zinc blende CdSe in F-43m, no. 216, Br at the Se position (Br_{Se}), in the growth that favours it most by r2SCAN+rVV10 with HSE06 band edges (remark: further charges may be stable) => E_form at the VBM (q = +1) -1.01 eV, E_form at the VBM (q = 0) 0.50 eV
Al₂SnTa₅ in Fmmm, no. 69 by DFT-r2SCAN => zz component of the Sn electric-field-gradient tensor in its principal axis system 9.62 ×10²¹ V/m², Sn-site field-gradient asymmetry parameter 0.41
F₁₂NiRh₃Tl₂ in R-3m, no. 166 by r2SCAN+U => Drude plasma frequency 0.77 eV, RMS Fermi velocity 1.14 ×10⁵ m/s, ρλ 108 ×10⁻¹⁶ Ω m², lowest plasma frequency ω_p 0.04 eV, ħω_p (max) 0.95 eV, ρ_0λ along the best axis 71.9 ×10⁻¹⁶ Ω m²
MnO₆Sr₂Ta in P2₁/c, no. 14 by r2SCAN+U => modulus of rigidity 77.7 GPa, Young's modulus 200 GPa, Poisson's ratio ν 0.29, ρ 6.71 g/cm^3, bulk modulus −V(∂P/∂V) 155 GPa, elastic anisotropy (universal index) 0.40
Cu2ZnGeSe4 in I-4, on the r2SCAN structure by DFT-HSE06 => calculated bandgap energy 1.02 eV [lab value: band gap 1.38 eV (powder, diffuse reflectance)]
InZr₃(10-10) slab in P6₃/mmc, no. 194, 10.8 Å film by vdW-DF3-opt2 (remark: doubtful: it includes the strain energy of another functional's geometry) => specific surface energy 1.86 J m⁻²
Y2MnPt3Al4 in P-4m2, neutral Mn-on-Pt antisite (4-fold site), 30-atom cell by DFT-PBEsol (remark: doubtful: it relaxed to a cell whose proportions differ from the given one's by over 8%) => electronic DOS in a window of about ±0.4 eV centered on the Fermi energy 0.676 states/eV per atom, spin polarisation in the vicinity of the Fermi level -14.85 %, total magnetization of the cell 9.593 μ_B, largest local spin magnetic moment μ_spin 2.657 μ_B
SnGe2TeSe2 in Cmc21 by r2SCAN+rVV10 => average volume per atom 27.6 Å³ per atom
FeO in P63/mmc, spins parallel by HSE12 (remark: doubtful: the run may have ended in a false, metastable or unconverged electronic or spin state) => calculated bandgap energy 0.00 eV
ordered GaAs₀.₂₅Sb₀.₇₅ in I-42m, no. 121 by DFT-r2SCAN => calculated min. direct gap 0.413 eV [lab value: GaAs0.25Sb0.75 (alloy, F-43m): band gap 0.68 eV (polycrystal, 300 K, optical)]
N₂Zr₃ in Immm, no. 71 by DFT-r2SCAN => CIE L* 80, a* value 0.00, CIE b* 4, metric chroma C*_ab 4
In₂Pt₂Zn in P-3m1, no. 164 by DFT-r2SCAN => second-order elastic constant C11 178 GPa, second-order elastic constant C12 110 GPa, second-order elastic constant C13 98.0 GPa, second-order elastic constant C33 239 GPa, second-order elastic constant C44 55.7 GPa, second-order elastic constant C14 -7.9 GPa
pseudobrookite Ga₂O₅Ti, electrons as charge carriers by HSE06 with spin–orbit coupling => thermopower at 300 K for a doping level of 1e+18 cm⁻³ -547 μV K⁻¹, thermopower at 300 K for a doping level of 1e+19 cm⁻³ -350 μV K⁻¹, thermopower at 300 K for a doping level of 1e+20 cm⁻³ -166 μV K⁻¹, thermopower at 300 K for a doping level of 1e+21 cm⁻³ -60 μV K⁻¹
LiMo3O4(PO4)3 in P-1 by r2SCAN+U => second-order elastic constant C11 218 GPa, second-order elastic constant C12 15.3 GPa, second-order elastic constant C13 22.5 GPa, second-order elastic constant C22 86.5 GPa, second-order elastic constant C23 38.3 GPa, second-order elastic constant C33 102 GPa
melt-quenched amorphous Si₃N₄, Lu at the Si position (Lu_{Si}), mean over sites by DFT-r2SCAN (remark: the same calculation in HSE06 failed its lab check in oxides; a learned potential made the glass) => transition level ε(-/0) measured from the VBM 0.17 eV
Al₂Pt₉W in P4/mmm, no. 123 by DFT-r2SCAN => calculated bandgap energy 0.00 eV